Within PET-OMat-S+D3(BJ) (machine-learned potential), W2SnS3Se3 (space group Cm) (-1.6% biaxial strain in the (001) plane) is found to have a softest optical mode frequency at q = 0 (negative if unstable) of 60.12 cm⁻¹.
Within r²SCAN, C15H12ClNO5 (space group P-1) is found to have a r2SCAN E_g w/o SOC of 2.57 eV.
Within PET-OMat-S (machine-learned potential), SrAu2 (space group P6/mmm) (on the lattice of BaAu2) is found to have a C44 of 11.36 GPa, a ν_H of 0.338, an isotropic aggregate V_P of 2.394 km/s, a v_t (polycrystal) of 1.185 km/s and a Debye temperature from elastic wave velocities of 128.4 K.
Within r²SCAN, lanthanum tantalum iridium silicide (La2TaIr4Si3) (space group P-4m2) is found to have a ρλ along the worst axis of 56.4 ×10⁻¹⁶ Ω m².
Within r2SCAN with HSE06 band edges, interstitial Cu in molybdenum(VI) oxide (MoO3) (space group P63/m) (remark: further charges may be stable) is found to have a 300 K emission peak width (FWHM) for capture of a CBM electron by the +2 charge state of 0.52 eV.
Within r2SCAN+rVV10, a vertical LaOBr/MoxW1−xTe2 (x = 0.75) heterostructure of monolayers is found to have a binding energy between the layers of 12.7 meV/Å², a separation between the two sheets of 3.71 Å and an interface dipole Δ of -0.0742 eV.
calcium iridium antimonide (CaIrSb2) (space group P4/nmm) was studied in r²SCAN, where its Ca 3d projected DOS at the Fermi level (states/eV per Ca atom) equals 0.29, its Ir 5d projected DOS at the Fermi level (states/eV per Ir atom) equals 0.35, its Sb 5s projected DOS at the Fermi level (states/eV per Sb atom) equals 0.024 and its Sb 5p projected DOS at the Fermi level (states/eV per Sb atom) equals 0.35.
Within r²SCAN, NdPdP (space group P63/mmc) is found to have a phosphorus electric field gradient (V_zz) of -2.90 ×10²¹ V/m² and a P quadrupolar asymmetry parameter η_Q of 0.00.
Within r²SCAN, ordered In0.4Al0.6As0.6P0.4 (space group R3m) (+1% biaxial strain in the (0001) plane) is found to have a softest optical mode frequency at q = 0 (negative if unstable) of 43.72 cm⁻¹, an ε_∞ (isotropic average) of 8.890 and a mean long-wavelength refractive index of 2.982.
Within r2SCAN+rVV10, the (110) face of C6H12Cl2GeSe2 (space group Cmc21) (H-terminated, with Ge beneath) is found to have a directionally averaged tensile surface stress of 0.1 N/m.
In3IBr2 (space group I4/mmm) was studied in r2SCAN+rVV10, where its magnitude of the Br quadrupole coupling constant equals 0.701 MHz and its position of the highest-frequency peak in the bromine NQR spectrum equals 0.350 MHz.
Within HSE06, corrected for spin-orbit coupling, 1T-platinum disulfide (remark: it relaxed far from the starting structure) is found to have a calculated band gap of 2.37 eV. Experiment gives PtS2 (P-3m1) a band gap of 0.7 eV (powder, quoted from Hulliger).
MgBe2Se3 (space group Cc) was studied in r²SCAN, where its Pugh's ductility index (B/G) equals 1.88, its longitudinal wave velocity equals 5.44 km/s, its shear-wave speed c_s equals 3.03 km/s, its mean sound velocity v_m equals 3.38 km/s, its Debye temperature T_D equals 371 K and its minimal lattice thermal conductivity (k_min) equals 0.87 W m⁻¹ K⁻¹.
Within r²SCAN, intermetallic Y2Mg3Ag9 (space group C222) is found to have an enthalpy of formation of -0.22 eV/atom.
manganese iridium oxide (MnIrO4) (space group P21/c) was studied in r2SCAN+U, where its calculated band gap in the presence of spin-orbit coupling equals 0.00 eV.
GeSn4C (space group Cm) was studied in HSE, where its density of states N(E) averaged over approximately E_F ± 0.2 eV equals 0.099 states/eV per atom, its shear modulus (VRH average) equals 38.13 GPa, its Hill-averaged Young's modulus equals 95.36 GPa, its ν_H equals 0.250, its isotropic aggregate V_P equals 4.342 km/s and its v_t (polycrystal) equals 2.506 km/s.
Within r2SCAN+rVV10, CuIn3P2Te2 (space group P-4m2) is found to have an in-plane (ab) electron effective mass of 0.059 mₑ and an effective mass of electrons along the crystallographic c axis of 0.068 mₑ.
Within r2SCAN+rVV10 shifted to the HSE06 gap, C18H16 (space group P21/c) is found to have a calculated onset energy in excess of the band gap E_g of 0.11 eV, an absorption threshold for vertical transitions at α = 10 μm⁻¹ of 2.46 eV and an α_dir(589 nm) of 0.00 per μm.
Within r²SCAN, hafnium zirconium iron germanide (HfZrFeGe2) (space group C2/m) is found to have a D(E_F) of 0.41 per eV per atom.
Within HSE, a P-site vacancy in calcium indium phosphide (CaIn2P2) (space group P63/mmc) is found to have a (0/+) defect level above the top of the valence band of 0.31 eV, a (0/+) defect level below the bottom of the conduction band of 0.80 eV, a (−/0) defect level above the top of the valence band of 0.46 eV, a (−/0) defect level below the bottom of the conduction band of 0.66 eV, a (2−/−) defect level above the top of the valence band of 1.02 eV and a (2−/−) defect level below the bottom of the conduction band of 0.09 eV.
Within r2SCAN+U and HSE06, Mo2Si4O7(PO4)4 (space group P-1) is found to have an ε_s of 5.9.
Within r²SCAN, radium gadolinium copper sulfide (RaGdCuS3) (space group Cmcm) is found to have an electron DOS mass m_de of 0.64 mₑ, a N_C (300 K) of 1.3e+19 per cm³, an energy offset of the next same-spin conduction band of 0.50 eV, a hole effective mass of 1.2 mₑ, a valence band DOS mass of 1.3 mₑ and a valence-band effective DOS at 300 K of 3.7e+19 per cm³.
Within r²SCAN, CrB-type molybdenum monoboride is found to have an ω_p of 6.9 eV, a square root of the mean-square Fermi velocity of 0.66 ×10⁶ m/s, a spin-summed density of states at the Fermi energy of 0.43 per eV per atom, a total e–ph coupling constant of 0.57, a transport EPC parameter of 0.60 and an energy below which phonons contribute 50% of the transport coupling constant λ_tr of 26 meV.
barium copper silicide (BaCu2Si) (space group Pmmn) was studied in PET-OMat-S (machine-learned potential), where its enthalpy of formation equals -0.24 eV/atom.
Within r2SCAN + SOC, magnesium titanium nitride (MgTiN2) (space group Pnma) (remark: The undoped crystal's own electrons and holes change the coefficient by 10 μV/K or more up to 10¹⁸ per cm³ at 900 K, and the second set's often at heavier doping and lower temperature too. Those values hang on the gap, and on giving electrons and holes the same relaxation time. r2SCAN usually makes a gap too narrow. HSE06 gives these bands a gap of 1.65 eV) is found to have a thermoelectric power of the undoped crystal at 600 K with density-of-states scattering of 614 uV/K and a thermoelectric power of the undoped crystal at 900 K with density-of-states scattering of 430 uV/K.
Within r²SCAN, Y2ZrRh3 (space group P-3m1) is found to have a shortest Y–Rh bond length of 2.82 Å and a shortest Zr–Rh bond length of 2.86 Å.
Within vdW-DF3-opt1, ordered Mg0.8Hg0.2Se (space group R-3m) (remark: doubtful: the gap is so narrow that the bands may be inverted) is found to have a directional harmonic mean hole mass ⟨1/m_h*⟩⁻¹ of 0.495 mₑ.
C8H11N3O4 (space group P21) was studied in HSE, where its calculated band gap equals 3.93 eV.
Within r²SCAN, cesium potassium ruthenium oxide (Cs2K2RuO4) (space group C2/m) (at 300 K) is found to have a grain-interior phonon thermal conductivity parallel to a at 100 nm grain size of 0.90 W m⁻¹ K⁻¹, a b-axis κ_ph within one 100 nm crystallite of 1.3 W m⁻¹ K⁻¹ and an intragrain lattice thermal conductivity along c for a grain size of 100 nm of 0.88 W m⁻¹ K⁻¹.
Within HSE, sodium europium bismuth sulfide (Na3Eu2BiS6) (space group C2/m) is found to have an enthalpy of formation of -1.38 eV/atom.
ordered ScSb0.5P0.5 (space group P63/mmc) was studied in r²SCAN, where its enthalpy of formation equals -1.40 eV/atom.
intermetallic BaSrCu3 (space group P3m1) was studied in r2SCAN+rVV10, where its convex hull distance ΔE_hull equals 20 meV per atom, its E_coh equals 3.33 eV/atom and its crystal density equals 4.97 g/cm3.